First-principles data

Compound	Symmetry	Method	Calculated band gap by G0W0 [eV]	expt.
MgHgTe2	I-42d	G₀W₀@r2SCAN	1.92	-
Ga1 O6 Y3	Cmc21	G₀W₀@r2SCAN	6.03	band gap 5.49 eV (powder, UV-visible absorption)
Ag2 B1 Ga1 Se4	I-4	G₀W₀@r2SCAN	2.06	-
CdSiAsP	I212121	G₀W₀@r2SCAN	1.96	-
O6 Pb3 Te1	C2/m	G₀W₀@r2SCAN	3.23	-
Ge2 K1 N3	Cmc21	G₀W₀@r2SCAN	3.67	-